Calculated properties

Formula; Space group; Theory; Atomic volume [Å^3/atom]; measured
KGeVS₃; P2₁/m; r²SCAN; 22.8; -
Mg2Zn3SeSTe3; C2221; r²SCAN; 27.2; -
Mn; Im-3m; r²SCAN; 14.9; Mn (I-43m): volume = 12.20 Å³/atom (diffraction)
hafnium zirconium vanadium germanide HfZrV₂Ge₂; I4mm; PBEsol; 16.3; -
EuPdH3; Pm-3m; r²SCAN; 10.9; volume = 10.98 Å³/atom (diffraction)
CdBO₂(OH); P2₁/c; r²SCAN; 10.1; -
lead scandium hafnium nitride Pb₂Sc₅Hf₂N₆; P6₃/mmc; r2SCAN+rVV10; 14.3; -
TiGeSi; F222; TM; 14.6; -